DFT results

When rhombohedral ordered TaSi1.5Ge0.5C2 (R3m, rhombohedral) (at 6 GPa) is calculated with DFT (r2SCAN) (remark: without LO-TO splitting), the highest phonon wavenumber at q = 0 (without LO–TO splitting) is 825 cm^-1.
When HfAu (P4/nmm) is calculated with AM05, the formation energy from the elements is -0.6 eV/atom.
When MgZn4Te5 (P3m1) is calculated with r2SCAN with spin–orbit coupling, the Seebeck coefficient α at 900 K without doping is -623 uV/K.
When orthorhombic Y3Mg2Ir2PdZn (Amm2, orthorhombic) is calculated with DFT (r2SCAN), the magnesium electric field gradient (Vzz) is -0.70 ×10²¹ V/m², the (Vxx − Vyy)/Vzz at the Mg site is 0.25, the Mg NQCC (absolute value) is 3.35 MHz, the highest Mg NQR frequency is 0.994 MHz, the palladium electric field gradient (Vzz) is -5.31 ×10²¹ V/m² and the (Vxx − Vyy)/Vzz at the Pd site is 0.74.
When La3RhPt8 (R-3m) is calculated with DFT (r2SCAN), the R(450 nm) is 56 %, the R(550 nm) is 59 %, the R(633 nm) is 62 % and the R(650 nm) is 62 %.
When tetragonal Co3ZnIn2 (P4/mmm, tetragonal) is calculated with DFT (r2SCAN), the Co 3d PDOS at EF (states/eV/Co atom) is 0.49, the Zn 3d PDOS at EF (states/eV/Zn atom) is 0.018, the In 5s PDOS at EF (states/eV/In atom) is 0.011 and the In 5p PDOS at EF (states/eV/In atom) is 0.12.
In experiments on unstrained ZnS (P63mc), the electron mass is 0.28 m_e (experimental value quoted from Madelung's 1992 compilation). When wurtzite ZnS (P63mc, hexagonal) (+2.4% shear strain between [1-100] and [11-20]) is calculated with DFT (r2SCAN), the electron effective mass m* is 0.20 m_e.
We ran DFT (r2SCAN) on monoclinic Pb2PtF8 (C2/m, monoclinic) and found that its formation energy from the elements is -2.1 eV/atom.
When monoclinic Ba4NiTa10O30 (C2, monoclinic) is calculated with r2SCAN+U, the electron mass parallel to the c-axis is 0.46 m_e and the effective mass of electrons normal to the (100) plane is 0.55 m_e.
When trigonal Mg5MnSb4 (P3m1, trigonal) is calculated with r2SCAN+rVV10, the formation energy from the elements is -0.4 eV/atom.
When I4/mmm In(101) on C2/m Pt3Si(11-1) is calculated with r2SCAN+rVV10, the W_sep is 2.52 J/m^2, the smallest cross-interface atomic separation is 2.71 angstrom and the work function of In minus that of Pt3Si is -1.40 eV.
When triclinic C18H32CuN2O8P2 (P-1, triclinic) is calculated with r2SCAN+rVV10, the total magnetic moment per atom is 0.0 Bohr magnetons per atom.
When orthorhombic ScHf2ZrC2N2 (Pmma, orthorhombic) is calculated with DFT (r2SCAN), the total magnetic moment per atom is 0.0 Bohr magnetons per atom.
We ran DFT (r2SCAN) on orthorhombic IrCo6Ni5 (Cmmm, orthorhombic) and found that its mean atomic volume is 11 Å3/atom.
We ran r2SCAN+rVV10 on Y8PdTe4Se3 (R-3m) and found that its bulk modulus B is 68 GPa.
When tetragonal Sc2Ni3IrGe4 (P-4m2, tetragonal) is calculated with DFT (r2SCAN), the ρλ figure of merit along the worst transport axis is 14.7 ×10⁻¹⁶ Ω m².
When tetragonal Au2ZnGeSe4 (I-42m, tetragonal) is calculated with hybrid DFT (HSE06), the computed band gap is 0.0 eV.
When interstitial O in Ca6SnO8 (Fm-3m) (in the growth that favours it most) is calculated with r2SCAN with HSE06 band edges, the defect formation energy of the +1 charge state for EF at the valence band edge is 1.02 eV, the defect formation energy of the 0 charge state for EF at the valence band edge is 2.08 eV, the defect formation energy of the -1 charge state for EF at the valence band edge is 5.33 eV and the defect formation energy of the -2 charge state for EF at the valence band edge is 9.37 eV.
We ran DFT (r2SCAN) on Na2Li8U11W2O44 (P-1) and found that its Bader volume averaged over Na sites is 9.8 Å^3, its Bader volume averaged over Li sites is 3.5 Å^3, its Bader volume averaged over U sites is 14.2 Å^3, its Bader volume averaged over W sites is 9.3 Å^3 and its Bader volume averaged over O sites is 15.0 Å^3.
In the lab, ZnSb (Pbca) shows a bulk modulus of 54.75 GPa (single crystal, 300 K, Hill average of ultrasonic elastic constants). When CdSb-type ZnSb is calculated with DFT (r2SCAN), the bulk modulus B is 55 GPa.
We ran revTPSS on the N interstitial in orthorhombic SrMg4Ga2 (Cmmm, orthorhombic) (remark: in a cell of 14 atoms) and found that its binding energy Eb of one inserted N atom is 1.14 eV and its lattice volume expansion due to a single nitrogen interstitial is -7.8 Å^3.
When monoclinic CsMgTiBr6 (C2, monoclinic) is calculated with r2SCAN+U+rVV10, the ΔE_hull is 51 meV atom⁻¹ and the density is 3.52 g/cm3.
When orthorhombic Ba2Au (Pbca, orthorhombic) is calculated with DFT (r2SCAN), the NN Ba–Au separation is 3.26 angstrom.
When a neutral missing Sb atom (next to 10 Ti) in monoclinic Ti10AuSb5 (C2, monoclinic) (32-atom cell) is calculated with HSE12s, the N(E) within ~0.4 eV of EF is 0.601 states/eV per atom.
When cubic K4CaMn3F12 (Im-3m, cubic) is calculated with r2SCAN+U, the potassium electric field gradient (Vzz) is 0.54 ×10²¹ V/m², the (Vxx − Vyy)/Vzz at the K site is 0.00, the K NQCC (absolute value) is 0.793 MHz, the highest K NQR frequency is 0.396 MHz, the calcium electric field gradient (Vzz) is 0.00 ×10²¹ V/m² and the manganese electric field gradient (Vzz) is -1.88 ×10²¹ V/m².
When substitutional W on the Cu site in tetragonal CuO (P42/mmc, tetragonal) (1 in 16) is calculated with DFT-LDA (remark: doubtful: it includes the strain energy of another functional's geometry), the ΔE_sub is -0.9 eV.
When TlCu2TeCl8 (P-1) is calculated with hybrid DFT (HSE06), the computed Eg^dir is 0.76 eV and the computed energy gap including spin-orbit interaction is 0.71 eV.
We ran DFT (PBEsol) on cubic YZrLi2 (Fm-3m, cubic) and found that its lowest zone-centre optic mode frequency (negative when imaginary) is 149.8 cm^-1 and its electron MFP at 300 K is 2.513 nm.
We ran DFT (r2SCAN) on hexagonal Sc6CoBi2 (P-62m, hexagonal) and found that its modulus of rigidity is 43.0 GPa, its tensile modulus is 108 GPa, its lateral contraction ratio ν is 0.25, its density is 6.04 g/cm3, its bulk modulus under hydrostatic loading is 71.8 GPa and its A^U is 0.16.
When rhombohedral Li4Pm3TmTe8 (R-3m, rhombohedral) is calculated with r2SCAN+rVV10 (remark: 4f levels left out), the ΔE_hull is 0.0 meV atom⁻¹, the density is 5.87 g/cm3 and the formation energy per atom including spin-orbit coupling is -1.507 eV/atom.
We ran DFT-LDA on ZnZrF6 (P-31c) (remark: doubtful: it includes the strain energy of another functional's geometry) and found that its formation energy from the elements is -3.4 eV/atom.
We ran TM on orthorhombic LaIrPb2 (Cmcm, orthorhombic) and found that its N(E) within ~0.2 eV of EF is 0.552 states/eV per atom.